The first electron affinity of nitrogen is not positive, as its atom forms no stable anion.

In the gas phase, lithium has a first electron affinity of 0.62 eV as a free atom.

The first electron affinity of the palladium atom is 0.56 eV.

The first electron affinity of the silicon atom is 1.39 eV.

Neon has no positive first electron affinity: its atomic anion is unbound.

The first electron affinity of lead is 0.36 eV.

The first electron affinity of argon is not positive, as its atom forms no stable anion.

Tables give the first electron affinity of europium as 0.12 eV.

In the gas phase, thallium has a first electron affinity of 0.32 eV as a free atom.

The first electron affinity of beryllium is not positive, as its atom forms no stable anion.